First-principles data

Crystal; Symmetry; Case; Functional; Remark; Result; measured
TiAl3-type VPd3; -; biaxially strained by -1% in the (001) plane; MEAM (force field); -; "strain energy 1.101 meV/atom; avg. in-plane stress (+ = tension) -1.225 GPa"; -
monoclinic Mn3Cr3O8; C2/m, No. 12; at a temperature of 600 K; r2SCAN+U; -; "κL,a 9.4 W m⁻¹ K⁻¹; κL along b 9.8 W m⁻¹ K⁻¹; lattice thermal conductivity κl in the c direction 10 W m⁻¹ K⁻¹"; -
monoclinic Bi2(SO4)3; C2/c, No. 15; -; r2SCAN with spin–orbit coupling; -; "spin-orbit-induced spin splitting in the valence band 0.00 meV; spin-splitting coefficient αVB 0.00 eV Å; conduction-band spin splitting Δc 0.00 meV; spin-splitting parameter α of the conduction band 0.00 eV Å"; -
tetragonal HfAg2; P4/nmm, No. 129; pressure: 5 GPa; DFT (PBEsol); -; lowest ω_opt(Γ) (< 0 if imaginary) 72.07 cm^-1; -
monoclinic Cu2ZnGeTeS3; Cm, No. 8; -; r2SCAN meta-GGA; signs depend on the cell's orientation; "piezoelectric modulus d11 0.6 pC/N; piezoelectric modulus d12 0.2 pC/N; piezoelectric modulus d13 -0.8 pC/N; piezoelectric modulus d15 0.8 pC/N; piezoelectric modulus d24 0.9 pC/N; piezoelectric modulus d26 0.0 pC/N"; -
triclinic RbPuO3(SeO3); P1, No. 1; -; r2SCAN+U; -; "average Bader volume of Rb 28.4 Å³; average Bader volume of Pu 14.3 Å³; average Bader volume of Se 15.5 Å³; average Bader volume of O 18.2 Å³"; -
CoSi2(110) (Fm-3m)/CdSe(110) (F-43m); -; -; r2SCAN+rVV10 with HSE06 band edges; this method failed a lab check: a barrier's change between two metals on one substrate; "barrier height ΦBn -0.195 eV; barrier height ΦBp 1.59 eV"; -
tetragonal CuB2O4; I-42d, No. 122; -; HSEsol; of the electrons alone, at long wavelengths; "real part of the refractive index 1.78; refractive index anisotropy (Δn) 0.0226"; refractive index = 1.75 (at 589 nm), size of the birefringence = 0.0031 (at 800 nm, 293 K, static birefringence at the 1.55 eV probe energy)
RbLiHfSe3; P21/m; -; r2SCAN+rVV10; -; energy separation ΔE to the next valence band 0.00 eV; -
GaAs(001)/PdTe2 interface; -; -; r2SCAN with HSE06 band edges; this method failed its lab check; "barrier height ΦBn 0.57 eV; barrier height ΦBp 0.66 eV"; -
orthorhombic MgHf6Zr; Amm2, No. 38; -; r2SCAN meta-GGA; -; "Drude plasma frequency 2.30 eV; square root of the mean-square Fermi velocity 2.72 ×10⁵ m/s; figure of merit ρ0λ 26.6 ×10⁻¹⁶ Ω m²; lowest Drude plasma frequency 1.99 eV; largest principal value of ωp 2.47 eV; ρλ product along the best axis 24.3 ×10⁻¹⁶ Ω m²"; -
rhombohedral CdHg3ZnS5; R3m, No. 160; pressure: 1.5 GPa; r2SCAN50; -; calculated band gap 3.4 eV; -
tetragonal FeGa4; P4/mmm, No. 123; -; r2SCAN meta-GGA; doubtful; heat of formation 0.0 eV per atom; -
inverse Heusler Fe2CoSi; F-43m; -; r2SCAN meta-GGA; -; "maximum magnetic moment on an individual atom 2.81 μB; spontaneous magnetization 1.42 T; magnitude of the spin polarization at the Fermi level 15 %; energetic preference for ferromagnetism over the lowest-lying alternative ordering 127 meV per magnetic atom"; saturation moment per atom = 1.248 μB (inverse Heusler Xa (Hg2CuTi type))
YPd3Ga4; P4/mmm; -; r2SCAN meta-GGA; -; "absorption cross section per unit volume of a small sphere in water from 400 to 700 nm 25 μm²/μm³; absorption cross section per unit volume of a small sphere in water from 700 to 1350 nm 2.9 μm²/μm³"; -
trigonal Rb2ZrF6; P-3m1, No. 164; -; r2SCAN meta-GGA; -; cell volume per atom 17 A^3/atom; volume = 17.60 Å³/atom (diffraction)